Ta2MoB6 (space group R-3m) by PET-OMAD-S (machine-learned potential) -> shear modulus (VRH average) 176.1 GPa, Young's modulus E in the Hill approximation 433.7 GPa, largest normal-mode wavenumber at the simulation cell's Brillouin-zone center 830.9 cm^-1, Poisson's ratio (Voigt–Reuss–Hill average) 0.232, polycrystalline longitudinal sound velocity 6.822 km/s, transverse sound velocity v_t of the polycrystalline aggregate 4.031 km/s
tetragonal VGeSi (space group P4/nmm, no. 129) by DFT (PBEsol) (remark: without LO-TO splitting) -> maximum zone-center phonon frequency (no LO-TO splitting) 376 cm^-1
cubic Mo (space group Im-3m, no. 229), -1.6% (001) biaxial strain by spline MEAM (force field) -> strain energy per atom 12.34 meV atom⁻¹, ⟨σ_∥⟩ (tension positive) -7.901 GPa
B1 MgO by GW (G0W0@PBEsol) -> calculated minimum direct band gap 7.179 eV [experimental value: band gap 7.7 eV (rock salt)]
tetragonal Li2Gd2InSn (space group P-4m2, no. 115) by r2SCAN meta-GGA -> ρ_calc 6.32 g/cm3, cohesion energy 3.15 eV atom⁻¹, density of states at the Fermi level 0.525 per eV per atom
rhombohedral CaC2O2N2 (space group R-3, no. 148) by HSE06 hybrid DFT -> cell volume per atom 11.1 Å3/atom
GaSb:Be (N_Be = 10^20.4 cm⁻³, T_growth = 700 °C, anion share = 0.8) by VASP (PBEsol with hybrid band edges) (remark: in holes, at the solubility limit) -> log10 of the doping limit in cm⁻³ 20.04
LaGa2 (space group P6/mmm), on the lattice of YGa2 by DFT (PBEsol) -> average nearest-neighbor distance ⟨d_NN⟩ 2.647 Å, average distance from the La site to its 12 nearest neighbors 3.138 Å
tetragonal BiCoO3 (space group P4mm, no. 99), transition: Néel by r²SCAN+U fit to orders, mean field -> Néel temperature in the mean-field approximation from a fit to the energies of magnetic configurations 550 K
DyPt2Ga3 (space group P6/mmm) by r2SCAN meta-GGA -> ΔH_f -0.86 eV atom⁻¹
tetragonal InB2P3 (space group I-4m2, no. 119) by PET-OMAD-S (machine-learned potential) -> ΔH_f -0.07 eV atom⁻¹
trigonal AlRhTe (space group P-3m1, no. 164), spin-restricted by r²SCAN+rVV10 -> cell volume per atom 22.5 Å3/atom
monoclinic Ti4N5 (space group C2/m, no. 12) by DFT (PBE) -> cell volume per atom 10.4 Å3/atom
hexagonal RbNa2Zn3As3 (space group P6_322, no. 182) by r2SCAN meta-GGA -> ρ_calc 4.15 g/cm3, cohesion energy 2.28 eV atom⁻¹
LiAg2VO4 (space group I-42m) by r2SCAN meta-GGA -> net magnetic moment μ 0.00 μB per atom
B3 ZnO, uniaxial ε_[001] = +2%, ε_⊥ = 0 by GLLB-SC -> calculated minimum direct band gap 2.131 eV [experimental value: unstrained ZnO (zinc blende, F-43m): band gap 3.27 eV]
rhombohedral KPt2S3 (space group R-3m, no. 166) by r²SCAN+rVV10 -> cell volume per atom 22.5 Å3/atom [experimental value: volume 22.63 Å³/atom (diffraction)]
InAlPAs (space group R3m) by DFT-LDA -> lowest zone-centre optic mode frequency (negative when imaginary) 66.69 cm^-1
monoclinic Sr2Ru3O10 (space group C2/m, no. 12) by r2SCAN meta-GGA -> ΔH_f -1.65 eV atom⁻¹
monoclinic Sr2BiFeO6 (space group P2_1/c, no. 14) by r2SCAN meta-GGA -> ΔH_f -2.12 eV atom⁻¹
orthorhombic CsBaI3 (space group Cmcm, no. 63) by an estimate of Eu²⁺'s light (r²SCAN+U ΔSCF and a learned potential's force constants) -> estimated Stokes shift of divalent europium luminescence 0.16 eV, estimated FWHM of the Eu²⁺ emission band at 300 K 153 meV
cubic K2TaSbO6 (space group Fm-3m, no. 225) by HSE06 hybrid DFT -> calculated minimum direct energy gap 4.48 eV, calculated E_g^SOC 4.43 eV
monoclinic ordered Ge0.75Si0.25O2 (space group C2/m, no. 12), uniaxial ε_[100] = -2.4%, ε_⊥ = 0 by DFT (PBEsol) -> average nearest-neighbor distance ⟨d_NN⟩ 1.814 Å, shortest Si–neighbor distance in the first coordination shell 1.779 Å, distance from silicon to the furthest atom in its first coordination sphere 1.807 Å
rhombohedral Fe4Ni (space group R-3m, no. 166) by r2SCAN meta-GGA -> ρ_calc 8.04 g/cm3, decomposition energy (negative if stable) 22 meV atom⁻¹, cohesion energy 4.70 eV atom⁻¹, density of states at the Fermi level 0.60 per eV per atom